First-principles data

formula & space group & system & experimental value & functional & remark & theoretical electronic band gap [eV] \\
\hline
VC$_{10}$O$_6$N$_3$H$_8$ & C2 & - & - & HSE06 & - & 4.08 \\
Rb$_2$TcF$_6$ & P$\bar{3}$m1 & - & - & HSE06 & - & 4.46 \\
AgBiOS & P4/nmm & - & band gap 1.5 eV (tetragonal ZrSiCuAs type, powder, diffuse reflectance UV-Vis) & HSE06 & - & 1.37 \\
PdRb$_{4}$SbCl$_{12}$ & P4/mmm, #123 & - & - & r²SCAN+rVV10 & - & 0.00 \\
Cu$_2$InGaS$_4$ & I$\bar{4}$ & - & - & WC & - & 0.35 \\
AgCuPdO$_2$ & C2/m & - & - & r²SCAN & - & 0.00 \\
YRhC & P42/mmc & on the lattice of YCoC & - & HSE06 & - & 0.00 \\
Li2TiGeO5 & P4/nmm & - & - & HSE06 & - & 5.55 \\
Rb$_3$LaEr$_2$Te$_6$ & C2/m & - & - & HSE06 & 4f levels left out & 2.07 \\
Sc3Cr2Mn7 & C2 & - & - & r²SCAN & - & 0.00 \\
chalcopyrite ZnSnN2 & I-42d & at 7.5 GPa & - & GW (G0W0 from r²SCAN) & - & 1.12 \\
Sc$_2$Cu$_2$C & R$\bar{3}$m & at the lattice parameters of Sc$_2$Ag$_2$C & - & vdW-DF2 & - & 0.00 \\
CdBi$_2$ & P$\bar{3}$m1 & - & - & r²SCAN & - & 0.00 \\
MgAg$_2$SnSe$_4$ & P$\bar{4}$2m & +1.5% [001] uniaxial strain & - & GGA-PBEsol & - & 0.00 \\
KBaPO4 & Pnma & - & - & HSE06 & - & 6.91 \\
La$_2$CrN$_4$ & Pnma & - & - & HSE06 & - & 2.45 \\
Cu3SbS3 & P212121 & - & Cu3SbS3 (phase not stated): band gap 1.83 eV (approximate value) & DD-r²SCANH with spin-orbit coupling & - & 1.73 \\
Ni4LiCu & P2/m & - & - & mBEEF & - & 0.00 \\
Ca2FeO3Cl & P4/nmm & -2% biaxial strain in the (001) plane & unstrained Ca2FeO3Cl (P4/nmm): optical gap 2.19 eV (from a direct-gap Tauc fit, at an unstated temperature, by optical absorption) & GGA-PBEsol & - & 0.00 \\
Cs2RbHgH5 & I4/mcm & - & - & HSE06 & - & 3.58 \\
CaPtMnSi$_2$ & I$\bar{4}$m2 & - & - & r²SCAN & - & 0.00 \\
Ti2FeIr2PdZnGa & I212121 & - & - & PBEsol+DMFT & - & 0.00 \\
HfZr$_2$Pt$_4$Bi$_4$ & C2 & - & - & HSE06 & - & 0.78 \\
La$_3$SbS$_6$ & Cmc2$_1$ & - & - & HSE06 & - & 1.98 \\